Calculated properties

HSE06 gives the (100) surface of SrAuP (I41md) (4.3 Å film) a calculated lowest direct bandgap of 0.716 eV.
HSE06 gives rhombohedral AuCuF6 (R-3, rhombohedral) (+3% shear strain between [0001] and [11-20]) (remark: doubtful) a calculated lowest direct bandgap of 0.757 eV.
Measurements on unstrained ZnTe (F-43m) find a band gap of 2.3 eV (300 K). DD-RSH-CAM predicts that ZnTe (F-43m) (+2.4% uniaxial strain along [001]) has a calculated lowest direct bandgap of 2.319 eV.
GW (G₀W₀@HSE06) gives orthorhombic C2Cl4N3P (Cmcm, orthorhombic) (at 2 GPa) a calculated lowest direct bandgap of 6.169 eV.
HSE06 gives Y2TaNbO8 (P2) (on the lattice of In2TaNbO8) a calculated lowest direct bandgap of 5.433 eV and a median photon energy hν for optical transitions of 10.25 eV.
B3PW91 gives trigonal LaAu2InO4 (P-3m1, trigonal) a calculated lowest direct bandgap of 2.487 eV.
HSE06+D3(BJ) gives monoclinic NaTaOCl4 (C2, monoclinic) (-1.6% biaxial strain in the (100) plane) a calculated lowest direct bandgap of 4.064 eV, an E(ε) − E(0) of 4.002 meV/atom and a mean biaxial stress (tension positive) of -2.152 GPa.
B3PW91 predicts that orthorhombic Zn2Cd3Se2Te3 (Imm2, orthorhombic) (at 2 GPa) has a calculated lowest direct bandgap of 1.867 eV.
Experiment gives MgTe (F-43m) at ambient pressure a band gap of 3.6 eV. QSGW predicts that rock-salt magnesium telluride (at 1 GPa) has a calculated lowest direct bandgap of 3.745 eV.
HSE06 predicts that monoclinic KMgCuSe2 (P2/c, monoclinic) (on the lattice of KMgCuS2) has a calculated lowest direct bandgap of 3.126 eV.
HSE12s predicts that trigonal AlBNP (P3m1, trigonal) (+1.5% biaxial strain in the (0001) plane, other dimensions held) has a calculated lowest direct bandgap of 2.140 eV.
In experiments on unstrained CdTe (F-43m), the band gap is 1.56 eV (0 K). r2SCAN predicts that cinnabar cadmium telluride (+3.6% shear strain between [11-20] and [0001]) has a calculated lowest direct bandgap of 0.686 eV.
M05 predicts that orthorhombic AlBN2 (Pmc2_1, orthorhombic) has a calculated lowest direct bandgap of 7.080 eV.
r2SCAN50 predicts that Li2Ta2SeTe3 (P3m1) (at 4 GPa) has a calculated lowest direct bandgap of 3.283 eV.
In experiments on unstrained Si (Cmcm), the smallest direct gap is 1.51 eV (single crystal, optical absorption). DD-r2SCANH gives open-framework silicon (Si24) (Cmcm, orthorhombic) (+1% biaxial strain in the (010) plane) a calculated lowest direct bandgap of 1.163 eV.
HSE06 gives rhombohedral LuZnPO (R-3m, rhombohedral) (-0.8% uniaxial strain along [1-100]) a calculated lowest direct bandgap of 1.766 eV.
MS-B86bl predicts that tetragonal MgCdHg2Se4 (I-42m, tetragonal) (+1.6% uniaxial strain along [100], other dimensions held) has a calculated lowest direct bandgap of 0.444 eV.
r2SCANh gives tetragonal Na2LiSbSe4 (I-4, tetragonal) a calculated lowest direct bandgap of 2.145 eV.
HSE06+D3 gives trigonal Zn2OCl2 (P-3m1, trigonal) a calculated lowest direct bandgap of 3.371 eV.
HSE06 predicts that cubic Ba2LaSbO6 (Fm-3m, cubic) has a calculated lowest direct bandgap of 5.902 eV.
Experiment gives CdS (P63mc) at ambient pressure a band gap of 2.42 eV. HSE06 gives rock-salt cadmium sulphide (Fm-3m, cubic) (at 7.5 GPa) a calculated lowest direct bandgap of 3.348 eV.
DD-RSH-CAM predicts that tetragonal K2ScBO4 (I-4, tetragonal) has a calculated lowest direct bandgap of 7.481 eV.
HSE06 predicts that rhombohedral Mg2Pb3S3Se2 (R-3m, rhombohedral) has a calculated lowest direct bandgap of 1.380 eV.
DSH predicts that Ga2STe2 (Imm2) (+1.5% biaxial strain in the (100) plane, other dimensions held) has a calculated lowest direct bandgap of 2.679 eV.